| Compound | Space group | Case | Functional | Result | lab value |
|---|---|---|---|---|---|
| tetragonal NaRh2As2 | I4/mmm | element: Na | PBEsol, harmonic, at constant volume | harmonic lattice specific heat at 298 K computed with the PBEsol functional 117.5 J/(mol K) | - |
| tetragonal Ta2ZrC3 | I4/mmm | - | PET-OMAD-S (machine-learned potential) | frequency of the lowest Γ-point optical mode (negative values denote imaginary frequencies) 127.0 cm^-1; average linear CTE at 300 K 5.681 ppm/K; Grüneisen parameter at 300 K 1.752; isobaric heat capacity at 300 K 111.60 J/(mol K); entropy S at T = 298.15 K 122.34 J/(mol K) | - |
| cubic Cs2NaMoF6 | Fm-3m | - | r²SCAN+U, quasi-harmonic to first order, at constant pressure | isobaric heat capacity Cp at 300 K from r2SCAN with a Hubbard U correction 234 J/(mol K) | - |
| rock-salt CsCl | Fm-3m | - | DFT-PBEsol | average linear CTE at 300 K 35.39 ppm/K; Grüneisen parameter at 300 K 1.588; isobaric heat capacity at 300 K 51.70 J/(mol K); entropy S at T = 298.15 K 104.54 J/(mol K) | CsCl (CsCl structure, Pm-3m): linear thermal expansion coefficient 47 10⁻⁶/K (300 K, X-ray diffraction), heat capacity 52.46 J/(mol K) (299 K); CsCl (Pm-3m): Grüneisen parameter 1.97 (expansion), standard entropy 101 J/(mol K) (298.15 K, evaluated compilation) |
| ZrTi2B6 | R-3m | - | PET-OMAD-S (machine-learned potential) | average linear CTE at 300 K 3.990 ppm/K; Grüneisen parameter at 300 K 0.954; isobaric heat capacity at 300 K 139.32 J/(mol K); entropy S at T = 298.15 K 95.85 J/(mol K) | - |
| tetragonal LaRu2P2 | I4/mmm | - | PET-OMAD-S (machine-learned potential) | frequency of the lowest Γ-point optical mode (negative values denote imaginary frequencies) 79.58 cm^-1; average linear CTE at 300 K 13.07 ppm/K; Grüneisen parameter at 300 K 1.666; isobaric heat capacity at 300 K 114.25 J/(mol K); entropy S at T = 298.15 K 151.80 J/(mol K) | - |
| monoclinic B9O13Cl | P21 | - | r²SCAN+rVV10, harmonic, at constant volume | harmonic heat capacity CV at 298 K (r2SCAN) 267 J/(mol K) | - |
| LaB2C2 | P4/mbm | - | PBEsol, quasi-harmonic to first order, at constant pressure | isobaric heat capacity Cp at 300 K (PBEsol) 73.5 J/(mol K) | - |
| trigonal Ni2In3 | P-3m1 | - | PET-OMat corrected by r²SCAN, by thermodynamic integration | melting temperature Tm 1142 K; heat of fusion by a potential corrected by DFT 102.5 kJ/mol; ΔV_fus/V (interatomic potential with DFT correction) 8.0 % | - |
| WC-type TaC | P-6m2 | - | DFT-PBEsol | entropy S at T = 298.15 K 45.62 J/(mol K) | TaC (Fm-3m): standard entropy 42.28 J/(mol K) (298 K, compiled thermochemical value) |
| cubic HoAl2 | Fd-3m | element: Al | r²SCAN, harmonic | high-to-low edge ratio of the lowest-lying vibrational band gap at the r2SCAN level (1 if no gap opens) 1.42; ZPVE (r²SCAN) 37.2 meV/atom; r2SCAN vibrational entropy at 298 K 89.1 J/(mol K); r2SCAN Al-projected mean phonon frequency ⟨ω⟩ 248 cm^-1; ⟨F⟩_Al (r²SCAN) 104 N/m; RMS displacement of Al along one axis at 0 K (r2SCAN) 0.0522 Å | - |
| orthorhombic LiTiAs | Pnma | - | PBEsol, harmonic | ratio of upper to lower edge frequency of the lowest phonon band gap (PBEsol, 1 if no gap) 1.09; ZPE (PBEsol) 51.2 meV/atom; PBEsol vibrational entropy S_vib at 298 K 69.3 J/(mol K) | - |
| cubic MoZn2 | Fd-3m | element: Zn | PBEsol, harmonic | ratio of upper to lower edge frequency of the lowest phonon band gap (PBEsol, 1 if no gap) 1; ZPE (PBEsol) 33.8 meV/atom; PBEsol vibrational entropy S_vib at 298 K 92.7 J/(mol K); mean vibration frequency ⟨ω⟩ of zinc atoms with the PBEsol functional 196 cm^-1; PBEsol ⟨F⟩ of Zn 169 N/m; Zn RMS thermal displacement per Cartesian direction at 0 K from PBEsol 0.0393 Å | - |
| L21 Cu2ZrIn | - | - | r²SCAN, harmonic | high-to-low edge ratio of the lowest-lying vibrational band gap at the r2SCAN level (1 if no gap opens) 1; ZPVE (r²SCAN) 25.6 meV/atom; r2SCAN vibrational entropy at 298 K 149.2 J/(mol K) | - |
| cubic AcTiO3 | Pm-3m | double counting: following, kelvin: 600 | PBEsol+DMFT at 600 K | spectral weight on magnetic ions normalised to the total at the poorer edge of the DMFT energy gap, assigned 0 if there is no gap or a broad band sets it 0.0 %; electronic heat capacity coefficient by DMFT 8.0 mJ/(mol K²) | - |
| NaPdIn4 | Pmma | - | PBEsol, quasi-harmonic to first order, at constant pressure, with the electrons' part, if any | isobaric heat capacity Cp at 300 K (PBEsol) 153.0 J/(mol K) | - |
| Al | - | - | DFT-PBEsol | average linear CTE at 300 K 19.17 ppm/K; Grüneisen parameter at 300 K 2.013; isobaric heat capacity at 300 K 23.79 J/(mol K); entropy S at T = 298.15 K 26.85 J/(mol K) | linear thermal expansion coefficient 23.8 10⁻⁶/K (mean value), Grüneisen parameter 2.18 (thermodynamic, from expansion, bulk modulus and specific heat data), heat capacity 24.35 J/(mol K) (298.15 K), standard entropy 28.3 J/(mol K) (298.15 K, evaluated compilation) |
| FeBe3 | Pm-3m | - | r²SCAN, harmonic, at constant volume | harmonic heat capacity CV at 298 K (r2SCAN) 68.8 J/(mol K) | - |
| wurtzite InN | P63mc | at 1.5 GPa | DFT-PBEsol | frequency of the lowest Γ-point optical mode (negative values denote imaginary frequencies) 82.81 cm^-1; average linear CTE at 300 K 3.440 ppm/K; linear thermal expansion coefficient perpendicular to the c axis at 300 K 3.528 ppm/K; linear thermal expansion coefficient parallel to the c axis at 300 K 3.265 ppm/K; Grüneisen parameter at 300 K 0.693; isobaric heat capacity at 300 K 39.06 J/(mol K) | InN (P63mc) at ambient pressure: linear thermal expansion coefficient 2.9 10⁻⁶/K (along c), heat capacity 41.2 J/(mol K) (298 K); InN (wurtzite, P63mc) at ambient pressure: linear thermal expansion coefficient 3.8 10⁻⁶/K (298 K), linear thermal expansion coefficient 3.75 10⁻⁶/K (in the basal plane, 260 K) |
| ThC | Fm-3m | - | PET-OMat, quasi-harmonic to first order, at constant pressure (on a structure that the potential relaxed and DFT didn't) | MLIP-predicted specific heat at constant pressure at 300 K 46.2 J/(mol K) | heat capacity 44 J/(mol K) (rock-salt, 298 K) |
| rhombohedral Y2HfB6 | R-3m | - | DFT-PBEsol | average linear CTE at 300 K 5.689 ppm/K; Grüneisen parameter at 300 K 1.310; isobaric heat capacity at 300 K 157.50 J/(mol K); entropy S at T = 298.15 K 132.12 J/(mol K) | - |
| antiperovskite Ca3NSb | - | - | DFT-PBEsol | average linear CTE at 300 K 12.62 ppm/K; Grüneisen parameter at 300 K 1.392; isobaric heat capacity at 300 K 115.15 J/(mol K); entropy S at T = 298.15 K 151.25 J/(mol K) | - |
| perovskite KMgF3 | - | - | DFT-PBEsol | frequency of the lowest Γ-point optical mode (negative values denote imaginary frequencies) 147.5 cm^-1; average linear CTE at 300 K 18.12 ppm/K; Grüneisen parameter at 300 K 1.436; isobaric heat capacity at 300 K 110.30 J/(mol K); entropy S at T = 298.15 K 122.95 J/(mol K) | Grüneisen parameter 1.6 |
| smithsonite (ZnCO3) | R-3c | under an applied pressure of 10 GPa | DFT-PBEsol | frequency of the lowest Γ-point optical mode (negative values denote imaginary frequencies) 143.9 cm^-1; average linear CTE at 300 K 6.990 ppm/K; Grüneisen parameter at 300 K 1.238; isobaric heat capacity at 300 K 77.05 J/(mol K); entropy S at T = 298.15 K 73.95 J/(mol K) | ZnCO3 (R-3c) at ambient pressure: heat capacity 80.1 J/(mol K) (298.15 K), standard entropy 81.2 J/(mol K) (298.15 K, evaluated compilation); ZnCO3 (calcite type, R-3c) at ambient pressure: linear thermal expansion coefficient 9.07 10⁻⁶/K (in the basal plane, 298 K) |